{"compound": "TcPt3O6 (technetium platinum oxide)", "space_group": "Cmmm, No. 65", "method": "PBEsol+DMFT", "electronic specific heat coefficient [mJ/(mol K²)]": 7.82}
{"compound": "TlFeS2 (thallium iron sulfide)", "space_group": "C2/m, No. 12", "method": "PBEsol+DMFT", "remark": "not the ground state", "electronic specific heat coefficient [mJ/(mol K²)]": 7.396}
{"compound": "1T-TiSe2", "system": "+2.4% uniaxial strain along [11-20]", "method": "PBEsol+DMFT", "electronic specific heat coefficient [mJ/(mol K²)]": 1.578}
{"compound": "MoS3 (molybdenum sulfide)", "space_group": "Cmcm, No. 63", "method": "PBEsol+DMFT", "electronic specific heat coefficient [mJ/(mol K²)]": 3.276}
{"compound": "Rh-Co-Ni compound Rh4CoNi4", "space_group": "I4/mmm, No. 139", "method": "PBEsol+DMFT", "electronic specific heat coefficient [mJ/(mol K²)]": 82.719}
{"compound": "CsCo2S2 (cesium cobalt sulfide)", "space_group": "I4/mmm, No. 139", "system": "(100) face, 5.6 Å film", "method": "PBEsol+DMFT", "electronic specific heat coefficient [mJ/(mol K²)]": 15.210}
{"compound": "TaMoCN", "space_group": "R3m, No. 160", "system": "on the lattice of TaNbCN", "method": "PBEsol+DMFT", "electronic specific heat coefficient [mJ/(mol K²)]": 3.980}
{"compound": "TmNiGe (thulium nickel germanide)", "space_group": "P63/mmc, No. 194", "method": "PBEsol+DMFT", "electronic specific heat coefficient [mJ/(mol K²)]": 5.604}
{"compound": "Ni4PdAl3", "space_group": "P4/mmm", "method": "PBEsol+DMFT", "electronic specific heat coefficient [mJ/(mol K²)]": 12.688}
{"compound": "V5WN6 (vanadium tungsten nitride)", "space_group": "P-62m, No. 189", "method": "PBEsol+DMFT", "electronic specific heat coefficient [mJ/(mol K²)]": 6.61}
{"compound": "BaV5O8 (barium vanadium oxide)", "space_group": "P4/m, No. 83", "system": "on the lattice of BaNb5O8", "method": "PBEsol+DMFT", "electronic specific heat coefficient [mJ/(mol K²)]": 28.85}
{"compound": "CoIn", "space_group": "Pm-3m", "method": "PBEsol+DMFT", "electronic specific heat coefficient [mJ/(mol K²)]": 9.876}
{"compound": "LaTi2B2 (lanthanum titanium boride)", "space_group": "I4/mmm, No. 139", "method": "PBEsol+DMFT", "electronic specific heat coefficient [mJ/(mol K²)]": 11.395}
{"compound": "La-Ni-Sn compound LaNi2Sn", "space_group": "R-3m, No. 166", "method": "PBEsol+DMFT", "electronic specific heat coefficient [mJ/(mol K²)]": 10.960}
{"compound": "Ta-Co-Ru-Pt compound Ta5CoRu5Pt", "space_group": "Imm2, No. 44", "system": "+6.75% shear strain between [010] and [001]", "method": "PBEsol+DMFT", "electronic specific heat coefficient [mJ/(mol K²)]": 27.04}
{"compound": "Zr3NbAl2N2 (zirconium niobium aluminum nitride)", "space_group": "P3m1, No. 156", "method": "PBEsol+DMFT", "electronic specific heat coefficient [mJ/(mol K²)]": 8.616}
{"compound": "CaLaFe4Si4 (calcium lanthanum iron silicide)", "space_group": "P4/mmm, No. 123", "method": "PBEsol+DMFT", "electronic specific heat coefficient [mJ/(mol K²)]": 30.35}
{"compound": "Ti3C2O", "space_group": "C2/m", "system": "(010) surface, 4.5 Å film", "method": "PBEsol+DMFT", "electronic specific heat coefficient [mJ/(mol K²)]": 4.176}
{"compound": "Li-Pd-In compound LiPd2In", "space_group": "Fm-3m, No. 225", "method": "PBEsol+DMFT", "electronic specific heat coefficient [mJ/(mol K²)]": 3.272}
{"compound": "Ru-Ir-Ag compound Ru3Ir2Ag", "space_group": "P3m1, No. 156", "method": "PBEsol+DMFT", "electronic specific heat coefficient [mJ/(mol K²)]": 16.056}
{"compound": "HfTaNbWSi2", "space_group": "Ama2", "method": "PBEsol+DMFT", "electronic specific heat coefficient [mJ/(mol K²)]": 7.950}
{"compound": "ordered TiSi0.75Ge0.25Te", "space_group": "I-42m, No. 121", "method": "PBEsol+DMFT", "electronic specific heat coefficient [mJ/(mol K²)]": 0.366}
{"compound": "LaNi2Sb2 (lanthanum nickel antimonide)", "space_group": "I4/mmm, No. 139", "method": "PBEsol+DMFT", "electronic specific heat coefficient [mJ/(mol K²)]": 4.985}
{"compound": "Ti3Ru", "space_group": "Fm-3m", "system": "at 10 GPa", "method": "PBEsol+DMFT", "electronic specific heat coefficient [mJ/(mol K²)]": 21.580}
{"compound": "Co2Rh5Pt", "space_group": "I4/mmm", "method": "PBEsol+DMFT", "electronic specific heat coefficient [mJ/(mol K²)]": 58.848}
{"compound": "Co3Ni2", "space_group": "R-3m", "system": "(10-11) surface, 4.2 Å film", "method": "PBEsol+DMFT", "electronic specific heat coefficient [mJ/(mol K²)]": 101.70}
{"compound": "Ge2NiH6", "space_group": "P-3m1, No. 164", "method": "PBEsol+DMFT", "electronic specific heat coefficient [mJ/(mol K²)]": 5.391}
{"compound": "Y-Fe-Sn compound YFeSn", "space_group": "P4/nmm, No. 129", "system": "on the lattice of YFeGe", "method": "PBEsol+DMFT", "electronic specific heat coefficient [mJ/(mol K²)]": 13.413}
{"compound": "Ta3VC2P2", "space_group": "P-3m1, No. 164", "method": "PBEsol+DMFT", "electronic specific heat coefficient [mJ/(mol K²)]": 7.592}
{"compound": "Ta-Ir-Co compound TaIrCo4", "space_group": "F-43m, No. 216", "system": "-0.75% biaxial strain in the (001) plane", "method": "PBEsol+DMFT", "electronic specific heat coefficient [mJ/(mol K²)]": 73.38}
{"compound": "Nb6Fe7 mu phase", "method": "PBEsol+DMFT", "electronic specific heat coefficient [mJ/(mol K²)]": 111.28}
{"compound": "NiSi (nickel silicide)", "space_group": "C2/m, No. 12", "method": "PBEsol+DMFT", "electronic specific heat coefficient [mJ/(mol K²)]": 1.496, "measured": "NiSi (Pnma): Sommerfeld coefficient = 1.73 mJ/(mol K²)"}